Formula & Space group & System & experimental value & Functional & Remark & Result \\
\hline
Zn6CuPdBa2 & Fm-3m, #225 & - & - & r2SCAN & - & number of electrons in occupied 3d states per Zn atom 10; E_F-referenced center of mass of the occupied Zn 3d partial DOS -7.46 eV \\
Ru3Ag2Co3 & P3m1, #156 & - & - & PET-OMat-S (machine-learned potential) & not the ground state & lowest ω_opt(Γ) (< 0 if imaginary) 36.75 1/cm \\
MoTiTe3F & P3m1, #156 & - & - & r2SCAN+rVV10 & - & phonon band center 165 1/cm; θ_D (from mean phonon frequency) 316 K; width of the largest phonon bandgap 22 1/cm; ZPE 30.7 meV per atom; constant-volume specific heat capacity at 298 K 0.258 J/g·K \\
Rb6Si10O23 & P-62m, #189 & - & Rb6Si10O23 (Amm2): volume = 15.73 Å³/atom (diffraction) & r2SCAN & - & V/N 17 A^3/atom \\
Pd3Rh2 & R-3m, #166 & +1.6% uniaxial strain along [1-100] & - & r2SCAN & - & theoretical electronic band gap 0.0 eV \\
Rh5NiHf6 & Immm, #71 & - & - & r2SCAN & - & average Hf Bader charge 1.58 e; average Ni Bader charge -1.29 e; average Rh Bader charge -1.64 e \\
Sc6Sn2N & Fm-3m & - & - & HSE06 & doubtful: it includes the strain energy of another functional's geometry & formation energy per atom -0.9 eV per atom \\
ReEuH9 & P63/mmc, #194 & - & - & r2SCAN & - & theoretical direct gap E_g^dir 0.59 eV; theoretical band gap including spin-orbit coupling 0.37 eV \\
YF3 & P63/m, #176 & S substituting for F & - & r2SCAN with HSE06 band edges & further charges may be stable & (3+/2+) defect level above the top of the valence band 2.66 eV; (3+/2+) defect level below the bottom of the conduction band 7.77 eV; (2+/+) defect level above the top of the valence band 3.23 eV; (2+/+) defect level below the bottom of the conduction band 7.20 eV; (+/0) defect level above the top of the valence band 4.10 eV; (+/0) defect level below the bottom of the conduction band 6.33 eV \\
Zr2Sb & C2/m, #12 & - & - & r2SCAN & - & average Zr Bader charge 0.92 e; average Sb Bader charge -1.85 e \\
LaBrI2 & Cmcm & - & - & r2SCAN+D3(BJ) & - & lowest ω_opt(Γ) (< 0 if imaginary) 47.64 1/cm \\
GaInP2 & C2/m & - & - & r2SCAN & doubtful & average high-frequency dielectric constant 11.35; n_∞ (orientational average) 3.369 \\
Ag3TaTe4 & P-43m & at 600 K & - & r2SCAN+rVV10 & - & upper cut-off frequency enclosing 50% of the integrated spectral thermal conductivity κ(ω) for 100 nm grains 21 1/cm; upper cut-off frequency enclosing 90% of the integrated spectral thermal conductivity κ(ω) for 100 nm grains 44 1/cm \\
Sc2TaS5 & P-1 & - & - & r2SCAN+rVV10 & - & formation energy per atom -1.8 eV per atom \\
Ga3Zn4AgBa2 & P-4m2, #115 & - & - & r2SCAN & - & width of the energy range where the principal components of Re ε differ in sign 0.00 eV; ⟨ε_2^inter⟩ (800–2500 nm) 37 \\
CuNaC2 & P4/mmm, #123 & +2% biaxial strain in the (110) plane, other dimensions held & - & PBEsol & - & theoretical minimum vertical band gap 1.058 eV \\
HfSiO4 & F-43m & +2.4% uniaxial strain along [110], other dimensions held & unstrained HfSiO4 (I41/amd): highest zone-centre phonon = 1022 cm⁻¹ (powder, Raman spectroscopy) & PBEsol & without LO-TO splitting & top zone-centre optical mode 1025 1/cm \\
(110) CrSb2 surface & Pnnm, #58 & Sb-terminated, with Sb and 2 Cr beneath & - & r2SCAN & - & WF 4.7 eV \\
La8SiBi5 & I-4, #82 & - & - & r2SCAN+rVV10 & - & plasma energy 1.40 eV; root mean square (RMS) electron velocity on the Fermi surface 1.72 ×10⁵ m/s; ρ_0λ product 48.2 ×10⁻¹⁶ Ω m²; ħω_p,min 1.24 eV; maximum Drude plasma frequency 1.47 eV; resistivity × MFP along the best axis 43.5 ×10⁻¹⁶ Ω m² \\
PbF4 & I4/mmm, #139 & - & - & r2SCAN+rVV10 & - & elastic stiffness constant C11 265 GPa; elastic stiffness constant C12 -4.3 GPa; elastic stiffness constant C13 4.1 GPa; elastic stiffness constant C33 44.6 GPa; elastic stiffness constant C44 14.7 GPa; elastic stiffness constant C66 7.8 GPa \\
SnPd3Sr & Imma, #74 & - & - & r2SCAN & - & ρ × λ (worst axis) 22.5 ×10⁻¹⁶ Ω m² \\
SmBS3 & Pna21, #33 & at 600 K & - & r2SCAN & - & size of cubic forces relative to harmonic forces in per cent for classical thermal motion 23; 100 × τ_4ph⁻¹/τ_total⁻¹ for heat-carrying modes 21; off-diagonal contribution to lattice thermal conductivity in percent 27 \\
Ga-1212 GaCu2EuSr2O7 & - & - & - & r2SCAN & - & first-order pressure coefficient of the electronic gap -2.2 meV/GPa; theoretical ∂E_g/∂(ln V) 0.27 eV; theoretical volume deformation potential of the minimum direct band gap 0.10 eV; log-log slope of magnetic moment versus volume 0.12; B 124 GPa \\
(010) ordered Ga0.2Al0.8P surface & Imm2, #44 & AlP-terminated, with AlP and GaP beneath & - & r2SCAN & - & vertical relaxation of surface aluminum (negative towards the centre of the slab) -0.44 Å; vertical relaxation of surface phosphorus (negative towards the centre of the slab) 0.16 Å \\